Calculated properties

| Formula | Symmetry | Method | Remark | Result | experimental value |
|---|---|---|---|---|---|
| Pd5Ni | P4/nmm | r2SCAN | - | largest atomic moment 0.91 μB; magnetisation 0.36 T; size of the spin polarisation at Fermi level 71 %; lead of parallel spins over the best other order 21 meV per magnetic atom | - |
| L21 FeCo2Ge | - | r2SCAN | - | largest atomic moment 3.12 μB; magnetisation 1.51 T; size of the spin polarisation at Fermi level 100 % | saturation moment per atom = 1.425 μB (full-Heusler) |
| InY3BaSi2 | Pmmn | r2SCAN | - | largest atomic moment 0.17 μB; magnetisation 0.00 T; size of the spin polarisation at Fermi level 0.00 %; lead of parallel spins over the best other order -16 meV per magnetic atom | - |
| CoTiSi | Pnma | r2SCAN | - | largest atomic moment 0.67 μB; magnetisation 0.25 T; size of the spin polarisation at Fermi level 16 %; lead of parallel spins over the best other order 14 meV per magnetic atom | - |
| HfRuTaO7 | P21/c | r2SCAN+rVV10 | - | largest atomic moment 1.08 μB; magnetisation 0.00 T; lead of parallel spins over the best other order -148 meV per magnetic atom | - |
| MnLaF6 | Cmcm | r2SCAN+U | - | largest atomic moment 3.28 μB; magnetisation 0.00 T; lead of parallel spins over the best other order -32 meV per magnetic atom | - |
| Th5Y | P-3m1 | r2SCAN | the magnetic order is undecided | largest atomic moment 0.07 μB; magnetisation 0.00 T; size of the spin polarisation at Fermi level 0.00 %; lead of parallel spins over the best other order 2 meV per magnetic atom | - |
| Fe6CoGe | R-3m | r2SCAN | - | largest atomic moment 2.93 μB; magnetisation 2.18 T; size of the spin polarisation at Fermi level 37 %; lead of parallel spins over the best other order 47 meV per magnetic atom | - |
| GaNiZr4 | P4/mcc | r2SCAN | the magnetic order is undecided | largest atomic moment 0.06 μB; magnetisation 0.05 T; size of the spin polarisation at Fermi level 16 %; lead of parallel spins over the best other order 1 meV per magnetic atom | - |
| AlGdSiO | R-3m | r2SCAN | - | largest atomic moment 6.84 μB; magnetisation 0.00 T; lead of parallel spins over the best other order -6 meV per magnetic atom | - |
| Co3Se4 | P21/m | r2SCAN | - | largest atomic moment 2.06 μB; magnetisation 0.00 T; size of the spin polarisation at Fermi level 0.00 %; lead of parallel spins over the best other order -66.3 meV per magnetic atom | - |
| Mn3Pt4Al | I4/mmm | r2SCAN | - | largest atomic moment 4.03 μB; magnetisation 0.00 T; size of the spin polarisation at Fermi level 0.00 %; lead of parallel spins over the best other order -136 meV per magnetic atom | - |
| Al4Ni5Se12 | P2/m | r2SCAN+rVV10 | the magnetic order is undecided | largest atomic moment 1.12 μB; magnetisation 0.11 T; size of the spin polarisation at Fermi level 100 % | - |
| FeHf2ZrN5 | Cmcm | r2SCAN | - | largest atomic moment 3.59 μB; magnetisation 0.00 T; size of the spin polarisation at Fermi level 0.00 %; lead of parallel spins over the best other order -18 meV per magnetic atom | - |
| Bi6IrO12 | R-3 | PBEsol | - | largest atomic moment 0.73 μB; magnetisation 0.00 T; lead of parallel spins over the best other order -69 meV per magnetic atom | - |
| Hf2MnCaSe6 | C2/m | r2SCAN | the magnetic order is undecided | largest atomic moment 4.42 μB; magnetisation 0.07 T; lead of parallel spins over the best other order -7 meV per magnetic atom | - |
| Fe2Mn6Nb3Zr | P3m1 | r2SCAN | - | largest atomic moment 2.54 μB; magnetisation 0.00 T; size of the spin polarisation at Fermi level 0.00 % | - |
| Gd2VO8As | I-4m2 | r2SCAN | the magnetic order is undecided | largest atomic moment 6.88 μB; magnetisation 0.00 T; lead of parallel spins over the best other order -1 meV per magnetic atom | - |
| CdTiRbAs2 | Pmmn | r2SCAN | - | largest atomic moment 0.34 μB; magnetisation 0.00 T; lead of parallel spins over the best other order -5 meV per magnetic atom | - |
| Ga3Sr4Ge | Amm2 | r2SCAN | - | largest atomic moment 0.10 μB; magnetisation 0.00 T; size of the spin polarisation at Fermi level 0.00 %; lead of parallel spins over the best other order -21 meV per magnetic atom | - |
| cobalt aluminate spinel | - | r2SCAN+rVV10 | - | largest atomic moment 2.43 μB; magnetisation 0.00 T; lead of parallel spins over the best other order -18 meV per magnetic atom | ordered moment = 1.9 μB (spinel, for Co, 3 K, neutron powder diffraction) |
| V8Sr7O24 | Pm-3m | r2SCAN | - | largest atomic moment 0.52 μB; magnetisation 0.00 T; lead of parallel spins over the best other order -19 meV per magnetic atom | - |
| IrMn2 | I41/amd | r2SCAN | - | largest atomic moment 3.63 μB; magnetisation 0.00 T; size of the spin polarisation at Fermi level 0.00 %; lead of parallel spins over the best other order -421 meV per magnetic atom | - |
| Sc4Si3 | P21/c | r2SCAN | the magnetic order is undecided | largest atomic moment 0.15 μB; magnetisation 0.08 T; size of the spin polarisation at Fermi level 15 %; lead of parallel spins over the best other order 2 meV per magnetic atom | - |